{"formula": "ordered Cs0.5Na0.5O", "sg": "#194", "xc": "r2SCAN meta-GGA", "formation energy [eV/atom]": -1.13}
{"formula": "Cu2OF2", "sg": "Fddd", "xc": "r2SCAN meta-GGA", "density [g/cm³]": 4.12, "cohesive energy [eV/atom]": 3.82}
{"formula": "Fe3Mo", "sg": "#194", "xc": "DFT (PBEsol)", "density of states within about 0.2 eV of the Fermi level [states/eV per atom]": 1.208, "spin polarisation near the Fermi level [%]": -23.42, "largest spin moment on one atom [μB]": 0.409}
{"formula": "Hg4AcCs", "sg": "#191", "xc": "r2SCAN meta-GGA", "resistivity at 300 K [μΩ cm]": 50.9}
{"formula": "Ti2SbN", "sg": "P63/mmc", "xc": "r2SCAN meta-GGA", "density [g/cm³]": 6.63, "energy above competing phases [meV/atom]": 103, "cohesive energy [eV/atom]": 5.33, "states at Fermi level [per eV per atom]": 0.46}
{"formula": "MoV3P4", "sg": "#187", "xc": "r2SCAN meta-GGA", "density [g/cm³]": 5.71, "energy above competing phases [meV/atom]": 31, "states at Fermi level [per eV per atom]": 0.46}
{"formula": "Pb2HfTiN4", "sg": "Pmc21", "case": "2 + 2 superlattice", "xc": "DFT (PBEsol)", "formation energy [eV/atom]": -0.68}
{"formula": "BN", "sg": "#42", "case": "external pressure of 4 GPa", "xc": "DFT-LDA", "volume [Å³/atom]": 8.0, "experimental value": "BN (F-43m) at ambient pressure: volume 5.91 Å³/atom (diffraction)"}
{"formula": "C point defect in the Al15Ga21N36 host", "xc": "VASP (PBE)", "level above the valence edge [eV]": 0.6778, "barrier to hole capture [eV]": 0.109, "DLTS peak temperature [K]": 300, "luminescence energy [eV]": 3.19}
{"formula": "BiPd6Ce", "sg": "#107", "xc": "r2SCAN meta-GGA", "volume [Å³/atom]": 17.6}
{"formula": "In8Ca", "sg": "#69", "xc": "r2SCAN meta-GGA", "volume [Å³/atom]": 26.4}
{"formula": "ULa2O6", "sg": "#12", "xc": "r2SCAN meta-GGA", "formation energy [eV/atom]": -3.68}
{"formula": "Eu2IBrF2", "sg": "#11", "xc": "r²SCAN+rVV10", "shear modulus [GPa]": 18, "Young's modulus [GPa]": 45}
{"formula": "NV⁻ center in diamond with one Si atom at a side site under (+1, +1, 0)% strain and with isotopic abundances of 0.56% ¹³C and 10% ²⁹Si", "xc": "r²SCAN hyperfine tensors in a cluster-correlation expansion", "Ramsey time T2* [µs]": 3.12, "Hahn-echo time T2 [ms]": 1.78}
{"formula": "KScS2O8", "sg": "#166", "xc": "PBE0", "volume [Å³/atom]": 16.4}
{"formula": "PbPdF4", "sg": "I4/mcm", "case": "start: r²SCAN", "xc": "G0W0 from r²SCAN", "least direct gap by G0W0 from r2SCAN [eV]": 4.15, "excess of the least direct gap over the band gap by G0W0 from r2SCAN [eV]": 0.22}